Computed values

According to LDA, a free-standing 2D crystal of trigonal Ga2SeS (P3m1, #156) (2-layer slab) has a cleavage energy of 0.16 J/m2.
According to r2SCAN+U+rVV10, monoclinic Fe2O3 (ferric oxide) (C2/m, #12) has a largest atomic moment of 3.90 μB, a magnetisation of 0.00 T and a lead of parallel spins over the best other order of -261 meV per magnetic atom. When Fe2O3 (maghemite (γ)) is measured, the saturation magnetisation is 0.5 T. When Fe2O3 (α, corundum, R-3c) is measured, the ordered moment is 5 μB (for Fe).
According to PBEsol, AgZnN (F-43m) (remark: without LO-TO splitting) has a highest zone-center phonon of 141 cm-1.
According to PBEsol, orthorhombic NiB (nickel monoboride) (Cmcm, #63) (biaxially strained by +2% in the (001) plane) has a lowest optical phonon at the zone centre (negative if imaginary) of 200.6 cm⁻¹, an electron-phonon coupling constant λ of 0.232 and an electrons' mean free path at 300 K of 11.07 nm.
According to PBEsol, K (Im-3m) (at 4 GPa) has a bulk modulus of 16 GPa. In experiments on K (bcc, Im-3m) at ambient pressure, the bulk modulus is 3.2 GPa (298 K).
At the HSE06 level, tetragonal LiTlCl4 (lithium thallium chloride) (P-42c, #112) shows a magnetic moment of 0.00 μB/atom.
At the HSE06 level, orthorhombic BiSeI (bismuth selenoiodide) (Pnma, #62) shows a theoretical band gap of 2.18 eV. Experimentally, it has an optical gap of 1.3 eV (light polarised E parallel to c).
At the PBE+rVV10L level, the (010) surface of Ti3MoCN (Imm2) (6.3 Å film) shows a work function of 3.61 eV.
According to r2SCAN, monoclinic BaPuF6 (barium plutonium fluoride) (C2, #5) has a volume of 14.3 Å³/atom.
At the r2SCAN+U level, orthorhombic NiSeO3 (nickel selenite) (Pnma, #62) shows a density of 5.59 g/cm³ and an energy above competing phases of 17 meV/atom.
According to PBE, hexagonal TaP (tantalum phosphide) (P-6m2, #187) has a density of states within about 0.2 eV of the Fermi level of 0.155 states/eV per atom and a mean Fermi velocity of 3.538 10⁵ m/s.
At the PET-OMat-S+D3(BJ) (machine-learned potential) level, a free-standing 2D crystal of monoclinic AuAsP2Se7 (C2, #5) (2-layer slab) shows a cleavage energy of 0.38 J/m2.
At the r2SCAN level, hexagonal Sn (tin) (P6/mmm, #191) shows a density of 7.16 g/cm³, a cohesive energy of 3.13 eV/atom and a states at Fermi level of 0.47 per eV per atom. In experiments on Sn (I41/amd), the cohesive energy is 301.2 kJ/mol (enthalpy of atomisation). In experiments on Sn (β (white, body-centred tetragonal), I41/amd), the density is 7.29 g/cm³.
According to PBEsol with the coupling to phonons, rhombohedral CuS2 (copper disulfide) (R-3m, #166) has a Sommerfeld coefficient γ of 4.36 mJ/(mol K²).
At the rSCAN level, ZnSe (zinc selenide) shows a theoretical smallest direct gap of 1.872 eV. In experiments on it, the band gap is 2.6 eV (0 K).
At the r2SCAN+rVV10 level, tetragonal Lu2ZrSb2 (lutetium zirconium antimonide) (P4/nmm, #129) shows a volume of 25.6 Å³/atom.
According to r2SCAN, U3Rh2AuZn3 (P-62m) has a volume of 19.4 Å³/atom.
According to r2SCAN, beta-gallium(III) selenide (Cc, #9) has a volume of 25.2 Å³/atom. In the lab, it shows a volume of 24.56 Å³/atom (diffraction).
According to HSE06, trigonal SrBe2(PO4)2 (P-3, #147) has a theoretical least direct gap of 8.05 eV.
According to PBEsol, trigonal GaAlN2 (gallium aluminum nitride) (P3m1, #156) (+3% equibiaxial strain in (0001), other strain components zero) has a mean distance to the nearest neighbour of 1.942 Å, a shortest distance from Ga to its first shell of neighbours of 1.976 Å and a longest distance from Ga to its first shell of neighbours of 1.984 Å.
At the r2SCAN+D4, averaged at 300 K level, YTeBr (P21/m) shows a mean hole mass of 0.86 mₑ.
According to r2SCAN, cubic K-Na-Bi compound KNa2Bi (Fm-3m, #225) has a density of 4.02 g/cm³, an energy above competing phases of -7 meV/atom and a cohesive energy of 1.85 eV/atom.
At the PET-OMAD-S (machine-learned potential) level, zinc-blende InP (F-43m) shows a longitudinal speed of sound in a polycrystal of 4.709 km/s, a transverse speed of sound in a polycrystal of 2.577 km/s and an elastic Debye temperature of 291.0 K. Experiment gives it a longitudinal speed of sound of 5.13 km/s (zincblende, 300 K), a transverse speed of sound of 3.1 km/s (zincblende, 300 K) and a Debye temperature of 321 K.
According to a learned potential, harmonic, on a structure that the potential relaxed and DFT didn't, orthorhombic KLi2F3 (potassium lithium fluoride) (Cmc21, #36) has a lowest optical phonon at Γ (negative if imaginary) by a learned potential of 80 cm⁻¹, a highest phonon at Γ without the LO shift by a learned potential of 572 cm⁻¹, a lowest phonon among the waves that double the cell (negative if imaginary) by a learned potential of -38 cm⁻¹, a most imaginary phonon (negative, or 0 if there is none) by a learned potential of -38 cm⁻¹ and a top of the phonon spectrum by a learned potential of 638 cm⁻¹.
At the PBE level, hexagonal Tl2LaF5 (thallium lanthanum fluoride) (P63/mmc, #194) shows a density of 6.30 g/cm³, an energy above competing phases of 45 meV/atom and a cohesive energy of 4.64 eV/atom.
According to PBE, RbScTe2 (R-3m) has a volume of 34.7 Å³/atom.
At the PET-OMat-S (machine-learned potential) level, LaFeCrO4 (R3m) shows a shear modulus (Hill average) of 37.83 GPa, a Young's modulus (Hill average) of 103.3 GPa, an elastic constant C11 of 165.0 GPa, an elastic constant C12 of 115.2 GPa, an elastic constant C13 of 103.3 GPa and an elastic constant C33 of 177.5 GPa.
At the PBE level, CaIr2B2 (Fddd) shows a density of 9.97 g/cm³, an energy above competing phases of -91 meV/atom, a cohesive energy of 6.49 eV/atom and a states at Fermi level of 0.16 per eV per atom.
According to HSEsol, orthorhombic MgSn3O4 (magnesium tin oxide) (Pmm2, #25) has a theoretical smallest direct gap of 2.474 eV.
At the PBE level, a free-standing 2D crystal of WS2 (tungsten disulfide) (biaxial in-plane strain ε = +1.6%) shows a lowest optical phonon at the zone centre (negative if imaginary) of 282.4 cm⁻¹.
According to PBE, trigonal CdH2O2 (P-3m1, #164) has a theoretical smallest direct gap of 2.127 eV.
At the PBEsol level, tetragonal Pb3Tc4O12 (lead technetium oxide) (P4/mmm, #123) shows a largest atomic moment of 0.87 μB, a magnetisation of 0.00 T, a size of the spin polarisation at Fermi level of 0.0 % and a lead of parallel spins over the best other order of -74 meV per magnetic atom.